Calculated properties

Formula & Space group & System & expt. & Functional & Remark & Result \\
\hline
Si0.125Ge0.875/In0.0625Al0.0625Ga0.875As on GaAs(110) & - & - & - & HSE06 + SOC & - & hole barrier from the first layer into the second 0.510 eV; calculated first layer's gap 0.764 eV; calculated second layer's gap 1.27 eV \\
Ru5CuSi4 & P4/mmm & - & - & r²SCAN & - & field gradient Vzz (Cu) 0.83 ×10²¹ V/m²; field gradient's asymmetry (Cu) 0.00; quadrupole coupling size (Cu) 4.40 MHz; highest NQR line (Cu) 2.20 MHz \\
MgCdO2 & R-3m & Li on Cd's site & - & r2SCAN with HSE06 band edges & - & unpaired electrons (charge +1) 0.00; unpaired electrons (charge 0) 1; unpaired electrons (charge -1) 0.00 \\
yttrium monoaluminate & P3m1, No. 156 & (0001) in-plane biaxial strain of -2% & unstrained YAlO3 (P63/mmc): volume 12.34 Å³/atom (diffraction) & GAM & - & volume 12.9 Å³/atom \\
Br6 Pd1 S2 & P$\bar{1}$, No. 2 & at 2 GPa & - & TASK & - & mean electron mass 0.64 m_e \\
Mg1 Se2 Zn1 & P$\bar{4}$m2, No. 115 & - & - & r2SCAN+rVV10 shifted to the HSE06 gap & - & refractive index at 589 nm (across c) 2.39; refractive index at 589 nm (along c) 2.38 \\
Nb3Rh2Pt3 & Pmmm & - & - & r²SCAN & - & energy of formation -0.62 eV/atom \\
F6 O6 Sb4 Zn3 & I$\bar{4}$3m, No. 217 & electrons in the conduction band & - & r2SCAN + SOC & - & highest power factor over relaxation time (300 K) 6.2 ×10¹⁰ W/(m K² s); highest power factor over relaxation time (600 K) 17 ×10¹⁰ W/(m K² s); highest power factor over relaxation time (900 K) 30 ×10¹⁰ W/(m K² s) \\
alarsite (aluminum orthoarsenate) & - & temperature: 600 K & - & r²SCAN & - & lattice thermal conductivity (a) 1.8 W/(m K); lattice thermal conductivity (b) 1.8 W/(m K); lattice thermal conductivity (c) 3.4 W/(m K) \\
YIn3Se6 & P21/m & - & - & HSE06 & - & calculated band gap 1.00 eV \\
Fe1 Ru1 Sc1 Ta1 & F$\bar{4}$3m, No. 216 & - & - & r²SCAN & - & sizes of spin moments (with spin-orbit coupling, Fe) 0.85 μB \\
orthorhombic MgSiN2 & Pna21 & interstitial N & - & r2SCAN with HSE06 band edges & further charges may be stable & transition level above valence band (+2/+1) 0.91 eV; transition level below conduction band (+2/+1) 4.62 eV; transition level above valence band (+1/0) 1.56 eV; transition level below conduction band (+1/0) 3.97 eV; transition level above valence band (0/-1) 2.51 eV; transition level below conduction band (0/-1) 3.02 eV \\
Mg1 Ti4 Zn5 & P4/mmm, No. 123 & - & - & r²SCAN & - & colour CIELAB (L*) 77; colour CIELAB (a*) 2; colour CIELAB (b*) -4; colour CIELAB (C*) 4 \\
Cu2 Mg3 Y4 & C2/m, No. 12 & - & - & r²SCAN & - & states at the Fermi level per eV per atom of its element (Y 4d) 1.07; states at the Fermi level per eV per atom of its element (Cu 3d) 0.11 \\
As1 P3 & R3, No. 146 & - & - & r²SCAN & - & lattice constant a 7.915 Å; lattice constant c 4.549 Å; density 3.388 g/cm³; mean distance to the nearest neighbour 2.260 Å \\
Ba3 Ca2 N6 Si2 & C2/c, No. 15 & chromium atom occupying a calcium lattice site & - & HSE06 & - & transition level above valence band (+2/+1) 0.81 eV; transition level below conduction band (+2/+1) 1.82 eV; transition level above valence band (+1/0) 1.25 eV; transition level below conduction band (+1/0) 1.39 eV; transition level above valence band (0/-1) 2.46 eV; transition level below conduction band (0/-1) 0.17 eV \\
cubic magnesium fluorozirconate & - & - & - & r²SCAN & - & volume 15.9 Å³/atom \\
L10 AgAu & - & - & Au0.5Ag0.5 (alloy, Fm-3m): plasma energy 9.02 eV (film, Drude term of a Drude plus two-critical-point model) & PBEsol + SOC & - & plasma energy 8.0 eV; root mean square Fermi speed 1.23 ×10⁶ m/s; coupling weighted logarithmic mean phonon energy 10 meV; coupling weighted root mean square phonon energy 12 meV; lambda times mean square phonon energy 23 meV²; phonon energy below which half of lambda lies 11 meV \\
Ag1 Au2 Ge1 Sr1 & Imm2, No. 44 & - & - & r2SCAN+SOC & - & density of states within about 0.2 eV of the Fermi level 0.412 states/eV per atom \\
V2O2(CN2) & P-3m1 & at 300 K & - & r²SCAN & - & lattice thermal conductivity (a) 11 W/(m K); lattice thermal conductivity (b) 11 W/(m K); lattice thermal conductivity (c) 9.0 W/(m K) \\
Bi1 Br2 I4 In1 K2 & P1, No. 1 & - & - & PBEsol & - & volume 42.5 Å³/atom \\
glassy Ge$_{21}$Sb$_{14}$Te$_{16.9}$Se$_{48.1}$ & - & - & - & r2SCAN+D3 & a learned potential made the glass & formation energy -0.136 eV/atom \\
Cu1 P1 Si1 Zr1 & P4/nmm, No. 129 & - & - & r²SCAN & - & volume 15.2 Å³/atom \\
Ni2 Pt1 Ti1 & P4/mmm, No. 123 & (001) in-plane biaxial strain of +3% & - & optB88-vdW & doubtful: the average over energy may be far from the value at the Fermi level itself, and can even change the other way & density of states within about 0.2 eV of the Fermi level 0.636 states/eV per atom \\